Calculated properties

compound	symmetry	case	functional	result	experiment
rhombohedral ZnCdGe2O6	R3, #146	-	DFT (r2SCAN)	m*_DOS,e 0.24 m_e; m*e along the lightest axis 0.25 m_e; electron effective mass in the heaviest direction 0.25 m_e; energy of the next band above the CBM at the same k-point, relative to the CBM 3.88 eV; DOS effective mass md* for holes 15.41 m_e; effective hole mass mh* along the direction of smallest mass 2.49 m_e	-
rhombohedral Cu3BiS3	R-3, #148	-	DFT (r2SCAN)	D_calc 6.34 g/cm3; energy relative to the most stable decomposition products 57 meV atom⁻¹; atomization energy per atom 3.51 eV atom⁻¹	Cu3BiS3 (wittichenite, P212121): density = 6.19 g/cm³ (synthetic)
Cd4SnSiO8	C2/m	-	DFT-PBEsol	calculated Eg 0.31 eV	-
Ba6Cr5Ge5O24	I41/a	-	r2SCAN+U	formation enthalpy -2.43 eV atom⁻¹	-
ε-FeSi	-	-	DFT (LDA)	volume per atom 10.5 Å³/atom	-
CaCrO4	I41/a	-	DFT (r2SCAN)	volume per atom 12.3 Å³/atom	CaCrO4 (I41/amd): volume = 13.89 Å³/atom (diffraction)
demicheleite-(Cl) (BiSCl)	Pnma, #62	-	r2SCAN+rVV10	D_calc 5.81 g/cm3; energy relative to the most stable decomposition products 14 meV atom⁻¹; atomization energy per atom 3.13 eV atom⁻¹	density = 6.04 g/cm³ (298 K, X-ray)
rhombohedral InNaSe2	R-3m, #166	at 4 GPa	DFT-PBEsol	bulk modulus B 60 GPa	-
orthorhombic NiLaC2	Amm2, #38	-	PET-OMat-S (machine-learned potential)	volume per atom 14.0 Å³/atom	-
hexagonal MnO	P6_3/mmc, #194	-	r2SCAN+U	D_calc 4.64 g/cm3	MnO (Fm-3m): density = 5.46 g/cm³ (298 K)
InAl2P2As	I-4m2	-	mBJ	calculated Eg 2.27 eV	-
Cd2SeTe	P3m1	(11-20) surface, 13.3 Å film	DFT (LDA)	calculated minimum direct energy gap 1.161 eV	-
rhombohedral Sb2Se2Te	R3m, #160	2D sheet, 2 layers	DFT (LDA)	calculated Eg 0.36 eV	-
monoclinic AuF3	C2/c, #15	-	r2SCAN+rVV10	formation enthalpy -1.12 eV atom⁻¹	AuF3 (P6122): formation enthalpy = -363.6 kJ/mol, or -0.9421 eV/atom (single crystal, 298 K)
CsI·2H2O	P4mm	-	r2SCAN+rVV10	D_calc 3.21 g/cm3; energy relative to the most stable decomposition products 32 meV atom⁻¹; atomization energy per atom 3.38 eV atom⁻¹	-
AlB2-type MoB2	-	at 20 GPa	PET-OMAD-S (machine-learned potential)	lowest Γ-point phonon frequency excluding acoustic modes (imaginary reported as negative) 367.8 1/cm	-